| Crystal | Space group | Case | Method | Remark | Cell volume per atom [Å^3/atom] | measured |
|---|---|---|---|---|---|---|
| Sc5Rh4Si6 | Immm | - | DFT (r2SCAN) | - | 16 | - |
| C16H14N2O3 | P-1 | - | r2SCAN+rVV10 | - | 10 | - |
| Rh8HfIn3 | P3m1, no. 156 | - | DFT (r2SCAN) | - | 16 | - |
| Bi2SnHf6 | P-6, no. 174 | - | DFT (PBEsol) | - | 22 | - |
| Au10Ag2Sr | Fmmm, no. 69 | - | DFT (r2SCAN) | - | 19 | - |
| IrCoSc | Imma, no. 74 | - | DFT (r2SCAN) | - | 15 | - |
| GdCu3O3 | P-4 | - | DFT (r2SCAN) | - | 14 | - |
| SnAg2Mg | P4/mmm, no. 123 | - | DFT (r2SCAN) | - | 20 | - |
| HfHgLaAs3 | P21/m, no. 11 | - | optB88-vdW | - | 24 | - |
| AuRaSeF | P4/nmm, no. 129 | -1% equibiaxial strain in (110) | PET-MAD-S 1.6 (machine-learned potential) | - | 24 | - |
| CdMgSSe | P3m1, no. 156 | - | DFT (r2SCAN) | - | 26 | - |
| Ru2P2Se | Cmc21, no. 36 | - | r2SCAN+rVV10 | - | 16 | - |
| Ag5AsS5 | C2/m, no. 12 | - | DFT (r2SCAN) | - | 19 | - |
| AlHf4P | I422, no. 97 | - | DFT (r2SCAN) | - | 19 | - |
| CdSb2 | P-3m1, no. 164 | - | r2SCAN+rVV10 | - | 28 | - |
| Ti2Y3N4 | C2/m, no. 12 | - | DFT (r2SCAN) | - | 14 | - |
| SnInAuPd2 | P3m1, no. 156 | - | MACE-MPA-0 (machine-learned potential) | - | 20 | - |
| Li2NaF3 | Immm, no. 71 | - | DFT (r2SCAN) | - | 10 | - |
| GaBaRbTe3 | Cmcm, no. 63 | - | r2SCAN+rVV10 | - | 40 | - |
| ZrMgLiNaSe4 | P2/m, no. 10 | uniaxially strained by -0.5% along [100] | CHGNet 0.3.0 (machine-learned potential) | - | 23 | - |
| FeCr4Ta5 | P4/mmm, no. 123 | - | DFT (r2SCAN) | - | 15 | - |
| CuIBr | P21/c, no. 14 | - | r2SCAN+U+rVV10 | - | 29 | - |
| Ga2MoSbO8 | Cmmm, no. 65 | - | MACE-MPA-0 (machine-learned potential) | not the ground state | 11 | - |
| Sn2Pb2S3Se | R3m, no. 160 | - | DFT (r2SCAN) | - | 26 | - |
| Zn4CdSe5 | I-4m2, no. 119 | - | hybrid DFT (HSE06) | - | 24 | - |
| HgCdTl4Si2Te8 | P-42m, no. 111 | - | PET-OMat-S (machine-learned potential) | - | 33 | - |
| In3ZrSc | P21/c, no. 14 | - | DFT (r2SCAN) | - | 23 | - |
| Cs3PS3 | R3m, no. 160 | - | TM | - | 32 | - |
| AuRhS2 | R-3m | - | r2SCAN+rVV10 | - | 19 | - |
| Sn3In | P21/m, no. 11 | - | DFT (r2SCAN) | - | 28 | - |
| ZrBa6O8 | Fm-3m, no. 225 | - | hybrid DFT (HSE06) | - | 21 | - |
| chalcopyrite ZnGeP2 | - | - | DFT (r2SCAN) | - | 20 | volume 20.05 Å³/atom (diffraction) |